compound & space group & system & method & remark & result & experiment \\
\hline
delta-NiIn & Pm-3m & - & DFT-PBEsol & - & density of states within about 0.4 eV of the Fermi energy 0.489 states/eV per atom; highest zone-center phonon frequency of the computed cell 204.5 cm^-1 & - \\
Mo₂MgCuN₃ & P3̄m1, trigonal & - & DFT-r2SCAN & - & density 7.36 g/cm3; energy relative to the most stable decomposition products 77 meV/atom; E_coh 5.15 eV per atom; N(EF) 0.15 per eV per atom & - \\
Ho₄Sb₃ & I4̄3d, cubic & - & r2SCAN+rVV10 & - & unscreened free-carrier plasma energy ħω_p 2.39 eV; lowest plasmon energy 15.61 eV; solar absorptance at zero transmittance 54 %; daylight transmission at 10 nm thickness 43 %; interband ε2 averaged over 800–2500 nm 22 & - \\
Pd₂Ni₂Ti₃As₄ & Pm, monoclinic & - & DFT-r2SCAN & - & maximum ρλ over the transport axes 165 ×10⁻¹⁶ Ω m² & - \\
Be₃CaTeO₇ & P6₃mc, hexagonal & - & DFT-r2SCAN & - & magnetization M 0.00 μB per atom & - \\
RuCo₂Sc₄ & R3̄m, rhombohedral & - & DFT-r2SCAN & - & atomic volume 17.5 Å³ per atom & - \\
PtFeV₂N & P4/mmm, tetragonal & - & DFT-r2SCAN & - & saturation magnetization 0.17 T; spin polarization P at the Fermi energy -24 % & - \\
Cu₃SrSi₄O₁₂ & Im3̄, cubic & - & DFT-PBEsol & doubtful: two programs disagree under PBEsol & bulk modulus B0 256 GPa & - \\
YZn2Al & Cmcm & - & PET-OMAD-S (machine-learned potential) & - & min. optical phonon freq. at Γ (imag. as negative) 81.47 cm^-1 & - \\
CuFeMg₄La₂ & Amm2, orthorhombic & - & DFT-r2SCAN & - & magnetization M 0.24 μB per atom & - \\
InPtHo & P6̄2m, hexagonal & - & DFT-r2SCAN & - & ε2^inter(0.5 eV) 36; ε2^inter(0.75 eV) 25; ε2^inter(1 eV) 23; ε2^inter(1.25 eV) 19; ε2^inter(1.5 eV) 19; ε2^inter(2 eV) 18 & - \\
AuY₁₀P₅S₄ & P4/mmm, tetragonal & - & DFT-r2SCAN & - & calculated energy gap 0.00 eV & - \\
Bi₄Au₃Sm₃ & I4̄3d, cubic & - & DFT-HSE06 & - & atomic volume 26.3 Å³ per atom & - \\
Pd₃Zr₂Mg & P3̄m1, trigonal & - & DFT-r2SCAN & - & width of the hyperbolic frequency range 0.00 eV; interband ε2 averaged over 800–2500 nm 35 & - \\
CsCl-type PdSc & - & - & r2SCAN+rVV10 & - & formation energy per atom -0.90 eV per atom & formation enthalpy = -179 kJ/mol, or -0.926 eV/atom \\
KTlOs2O8 & C2/m & - & DFT-r2SCAN & - & Néel temperature 14 K; magnetic transition temperature (MFA) 20 K; θCW -16 K; energy width of the spin-wave spectrum 12 meV; maximum magnon velocity 5.9 km s⁻¹; minimum spin-wave velocity 3.5 km s⁻¹ & - \\
a-Nb₂O₅ & - & bismuth substituting for niobium (BiNb) & DFT-HSE06 & this method missed its lab check; a learned potential made the glass & standard deviation over sites of the vertical charge transition level above the VBM, charge +1 to 0 0.73 eV; standard deviation over sites of the vertical charge transition level above the VBM, charge -1 to 0 0.53 eV; standard deviation over sites of the vertical charge transition level above the VBM, charge -1 to -2 0.54 eV; standard deviation over sites of the vertical charge transition level above the VBM, charge -2 to -1 0.21 eV & - \\
Zn₂Pd₃Ca & P6/mmm, hexagonal & - & DFT-r2SCAN & - & unscreened free-carrier plasma energy ħω_p 5.54 eV; minimum Drude plasma frequency over polarization directions 3.76 eV; lowest plasmon energy 7.68 eV; Q_LSP (−ε′/ε″) at 633 nm 0.28; solar absorptance at zero transmittance 35 %; daylight transmission at 10 nm thickness 24 % & - \\
AlAg & I4₁/amd, tetragonal & - & DFT-PBEsol & doubtful & average vF 9.127 10⁵ m/s & - \\
MnNb₂Ti & I4/mmm, tetragonal & - & DFT-r2SCAN & - & shortest Ti–Mn bond length 2.59 Å; shortest Nb–Mn bond length 2.64 Å; shortest Nb–Nb distance 2.85 Å & - \\
Hf₄CN₂ & C2/m, monoclinic & - & DFT-r2SCAN & - & formation energy per atom -1.38 eV per atom & - \\
WV₆O₁₂ & R3̄, rhombohedral & constrained to the In₆WO₁₂ lattice & PET-OMat-S (machine-learned potential) & - & min. optical phonon freq. at Γ (imag. as negative) -71.64 cm^-1 & - \\
KVTe2O8 & C2/m & - & DFT-PBEsol & - & formation energy per atom -1.35 eV per atom & - \\
Rh₃Co₃Mo₂ & Amm2, orthorhombic & - & DFT-r2SCAN & - & maximum ρλ over the transport axes 26.3 ×10⁻¹⁶ Ω m² & - \\